{"formula": "betaII-lithium zinc silicate (Li2ZnSiO4)", "xc": "r2SCAN", "phonon contribution to the entropy (T = 50 K) [J/(mol K)]": 4.8, "phonon contribution to the entropy (T = 100 K) [J/(mol K)]": 21.6, "phonon contribution to the entropy (T = 200 K) [J/(mol K)]": 68.8, "phonon contribution to the entropy (T = 298 K) [J/(mol K)]": 115.2, "phonon contribution to the entropy (T = 600 K) [J/(mol K)]": 226.4, "phonon contribution to the entropy (T = 1000 K) [J/(mol K)]": 320.8}
{"formula": "Ba4Mn3ScO12", "sg": "R-3m", "xc": "r2SCAN", "E_hull [meV per atom]": 6, "cohesive energy per atom [eV per atom]": 5.57, "total density of states (TDOS) at EF [per eV per atom]": 0.21, "γ_bare [mJ/(mol K²)]": 10.0, "crystal density [g cm⁻³]": 5.99}
{"formula": "Y5ScSb6", "sg": "C2/m", "xc": "r2SCAN+rVV10", "E_hull [meV per atom]": 10, "cohesive energy per atom [eV per atom]": 4.91, "total density of states (TDOS) at EF [per eV per atom]": 0.12, "γ_bare [mJ/(mol K²)]": 3.2, "crystal density [g cm⁻³]": 5.85, "heat of formation with spin-orbit effects included [eV per atom]": -1.350}
{"formula": "L10 PdCu", "xc": "r2SCAN", "orientation-averaged linear thermal expansion coefficient αL(300 K) [ppm/°C]": 13.11, "Grüneisen parameter at room temperature": 2.267, "heat capacity at room temperature under constant pressure [J/(mol K)]": 49.54, "entropy (298.15 K) [J/(mol K)]": 71.12}
{"formula": "NbWS2Se2", "sg": "C2/m", "case": "ultrathin sheet, 2L", "xc": "PBEsol+DMFT", "Sommerfeld coefficient γ [mJ/(mol K²)]": 6.732}
{"formula": "Mg17PdAl11", "sg": "Cm", "xc": "r2SCAN", "E_hull [meV per atom]": 13, "cohesive energy per atom [eV per atom]": 2.59, "total density of states (TDOS) at EF [per eV per atom]": 0.34, "γ_bare [mJ/(mol K²)]": 22.9, "crystal density [g cm⁻³]": 2.41}
{"formula": "Sc3As2Te", "sg": "I4/mmm", "xc": "r2SCAN", "E_hull [meV per atom]": 89, "cohesive energy per atom [eV per atom]": 4.84, "total density of states (TDOS) at EF [per eV per atom]": 0.32, "γ_bare [mJ/(mol K²)]": 4.50, "crystal density [g cm⁻³]": 5.15, "heat of formation with spin-orbit effects included [eV per atom]": -1.484}
{"formula": "Mn3Ni7Ge2", "sg": "I4/mmm", "xc": "r2SCAN", "E_hull [meV per atom]": 25, "cohesive energy per atom [eV per atom]": 4.43, "total density of states (TDOS) at EF [per eV per atom]": 0.42, "γ_bare [mJ/(mol K²)]": 12.0, "crystal density [g cm⁻³]": 8.46}
{"formula": "TaNbN2", "sg": "Pmc21", "xc": "PBEsol+DMFT", "Sommerfeld coefficient γ [mJ/(mol K²)]": 2.320}
{"formula": "HfCrSi", "sg": "P4/nmm", "xc": "r2SCAN", "E_hull [meV per atom]": 0.0, "cohesive energy per atom [eV per atom]": 5.45, "total density of states (TDOS) at EF [per eV per atom]": 0.41, "γ_bare [mJ/(mol K²)]": 2.88, "crystal density [g cm⁻³]": 8.94, "heat of formation with spin-orbit effects included [eV per atom]": -0.610}
{"formula": "HfMoWN3", "sg": "Imm2", "case": "at 2.5 GPa", "xc": "PBEsol+DMFT", "Sommerfeld coefficient γ [mJ/(mol K²)]": 8.214}
{"formula": "Ti5B6", "sg": "Cmmm", "xc": "r2SCAN", "Cp at room temperature [J/(mol K)]": 190, "specific heat (300 K) [J/(g K)]": 0.627, "electronic contribution to the heat capacity [J/(mol K)]": 3}
{"formula": "Zr2Co3CuAl2", "sg": "P3m1", "xc": "r2SCAN", "E_hull [meV per atom]": 114, "cohesive energy per atom [eV per atom]": 4.95, "total density of states (TDOS) at EF [per eV per atom]": 0.54, "γ_bare [mJ/(mol K²)]": 10.24, "crystal density [g cm⁻³]": 6.64}
{"formula": "1T-NbSe2", "sg": "P-3m1", "experiment": "NbSe2 (P63/mmc): Sommerfeld coefficient 20.49 mJ/(mol K²)", "xc": "PBEsol+DMFT", "Sommerfeld coefficient γ [mJ/(mol K²)]": 5.070}
{"formula": "CeCu5Sn", "sg": "Pnma", "xc": "r2SCAN", "E_hull [meV per atom]": 17, "cohesive energy per atom [eV per atom]": 4.06, "total density of states (TDOS) at EF [per eV per atom]": 0.39, "γ_bare [mJ/(mol K²)]": 6.44, "crystal density [g cm⁻³]": 8.68, "heat of formation with spin-orbit effects included [eV per atom]": -0.242}
{"formula": "cubic nickel(II) oxide (NiO)", "experiment": "standard entropy 9.24 cal/(mol K) (298.1 K, low-temperature calorimetry), heat capacity 44.31 J/(mol K) (298 K), highest zone-centre phonon 399 cm⁻¹ (at room temperature, by infrared reflectivity, on a single crystal)", "xc": "harmonic phonons in HSE06 (as a correction to r2SCAN's, with PBEsol+U's Born charges)", "HSE06 vibrational entropy S_vib at 298 K [J/(mol K)]": 37.0, "CV (298 K, harmonic, HSE06) [J/(mol K)]": 40.2, "ω_upper/ω_lower of the lowest phonon gap (HSE06, 1 if none)": 1, "HSE06 highest zone-center phonon frequency without the non-analytical correction [cm^-1]": 388, "HSE06 most negative phonon frequency (0 if no imaginary modes) [cm^-1]": 0, "lowest zone-center optical phonon frequency (HSE06, imaginary shown as negative) [cm^-1]": 369}
{"formula": "V2In2N", "sg": "R-3m", "xc": "PBEsol+DMFT", "Sommerfeld coefficient γ [mJ/(mol K²)]": 11.725}
{"formula": "Mg14GaSb", "sg": "Amm2", "xc": "r2SCAN", "E_hull [meV per atom]": 81, "cohesive energy per atom [eV per atom]": 1.86, "total density of states (TDOS) at EF [per eV per atom]": 0.33, "γ_bare [mJ/(mol K²)]": 12.5, "crystal density [g cm⁻³]": 2.48, "heat of formation with spin-orbit effects included [eV per atom]": -0.031}
{"formula": "Sc6BiSb2Se3", "sg": "C2/m", "xc": "r2SCAN", "E_hull [meV per atom]": 44, "cohesive energy per atom [eV per atom]": 4.66, "total density of states (TDOS) at EF [per eV per atom]": 0.50, "γ_bare [mJ/(mol K²)]": 14.0, "crystal density [g cm⁻³]": 5.75, "heat of formation with spin-orbit effects included [eV per atom]": -1.395}
{"formula": "MnNi9Sb2", "sg": "P4/mmm", "xc": "r2SCAN", "E_hull [meV per atom]": 25, "cohesive energy per atom [eV per atom]": 4.31, "total density of states (TDOS) at EF [per eV per atom]": 0.49, "γ_bare [mJ/(mol K²)]": 13.9, "crystal density [g cm⁻³]": 9.42, "heat of formation with spin-orbit effects included [eV per atom]": -0.125}
{"formula": "Y4RhIn3", "sg": "P4/mmm", "xc": "r2SCAN", "E_hull [meV per atom]": 50, "cohesive energy per atom [eV per atom]": 4.32, "total density of states (TDOS) at EF [per eV per atom]": 0.49, "γ_bare [mJ/(mol K²)]": 9.36, "crystal density [g cm⁻³]": 6.71}
{"formula": "K3Pb2PaS6", "sg": "C2/m", "xc": "r2SCAN+rVV10", "phonon contribution to the entropy (T = 50 K) [J/(mol K)]": 66, "phonon contribution to the entropy (T = 100 K) [J/(mol K)]": 174, "phonon contribution to the entropy (T = 200 K) [J/(mol K)]": 341, "phonon contribution to the entropy (T = 298 K) [J/(mol K)]": 451, "phonon contribution to the entropy (T = 600 K) [J/(mol K)]": 655, "phonon contribution to the entropy (T = 1000 K) [J/(mol K)]": 806}
{"formula": "A15 Fe", "sg": "Pm-3n", "experiment": "Fe (Im-3m): Sommerfeld coefficient 5.02 mJ/(mol K²) (low-temperature linear term, rough value)", "xc": "PBEsol+DMFT", "Sommerfeld coefficient γ [mJ/(mol K²)]": 37.23}
{"formula": "Ti2Ag2CoCuAl2", "sg": "P-4m2", "xc": "PBEsol+DMFT", "Sommerfeld coefficient γ [mJ/(mol K²)]": 17.176}